Simulation summary

Q: What does r2SCAN shifted to the HSE06 gap give for KGaOS in Pmc2_1?
A: The absorption threshold for vertical transitions at α = 1 μm⁻¹ is 3.97 eV, the theoretical offset of the absorption onset above the band gap is 0.24 eV, the absorption threshold for vertical transitions at α = 10 μm⁻¹ is 4.64 eV, the α at 589 nm (direct transitions only) is 0.00 per μm and the ideal solar cell efficiency for a 0.5 μm thick absorber with direct absorption only is 0.0 %.

Task: estimate the r2SCAN shifted to the HSE06 gap + spin-orbit coupling result for Cs3Na2NpS6 in C2/m.
Answer: principal refractive index at 589 nm (21° from a) 2.33, refractive index for 589 nm light polarised parallel to the b-axis 2.34 and n (λ = 589 nm, E at 37° to c) 2.45

Task: estimate the r²SCAN result for SrTaO3 in Imma.
Answer: wavelength of the dip in reflectivity 420 nm and reflectivity at the dip 1 %

Q: What does HSE give for beta-molybdenum diboride?
A: The atomic volume is 9.0 Å³ per atom.
When MoB2 (P6/mmm) is measured, the volume is 8.27 Å³/atom (diffraction).

Task: estimate the r2SCAN shifted to the HSE06 gap result for silver yttrium double molybdate in P-1.
Answer: static refractive index n(0) 2.24, electronic contribution to the dielectric constant 5.02, real refractive index (589 nm) 2.33, birefringence in the long-wavelength limit 0.223, birefringence Δn at 589 nm 0.263 and Abbe number V_d 17

Task: estimate the PET-MAD-S 1.6 (machine-learned potential) result for Hf2Zr2N3 in R3m.
Answer: elastic stiffness coefficient c11 290.3 GPa, elastic stiffness coefficient c12 112.4 GPa, elastic stiffness coefficient c13 98.79 GPa, elastic stiffness coefficient c33 345.7 GPa and elastic stiffness coefficient c44 -30.02 GPa

Task: estimate the GGA-PBEsol result for a (100)-oriented CaCoNiSi2 surface in I-4m2 (7.7 Å thick).
Answer: specific surface energy 1.73 J m⁻²

Q: What does r2SCAN + spin-orbit coupling give for n-type conduction in beta-sodium tetrahydridoborate in P4_2/nmc?
A: The peak τ-scaled power factor σS²/τ at room temperature under the constraint abs(S) ≥ 100 μV K⁻¹ is 13 ×10¹⁰ W/(m K² s).

Q: What does r2SCAN+rVV10 with HSE06 band edges give for a magnesium vacancy defect in Ca2MgAs2 in Cmc2_1 (in the growth regime where the defect forms most readily) (remark: further charges may be stable)?
A: The formation energy (E_F = E_g/2) is 1.21 eV.

Task: estimate the GW (G₀W₀@PBEsol) result for AgTeO3 in P2_1/m.
Answer: theoretical lowest direct band-gap energy E_dir 2.549 eV

Q: What does r²SCAN give for Cu8O8(NO3) in Fmm2 (remark: has imaginary modes; may be too low, without LO-TO splitting)?
A: The maximum phonon wavenumber is 1412 cm⁻¹.

Q: What does HSE give for a (110)-oriented Ba8AgBi5 surface in I-4 (terminated by half a layer of Ag over Ba, from the bulk band edges)?
A: The VBM depth below vacuum is 3.46 eV.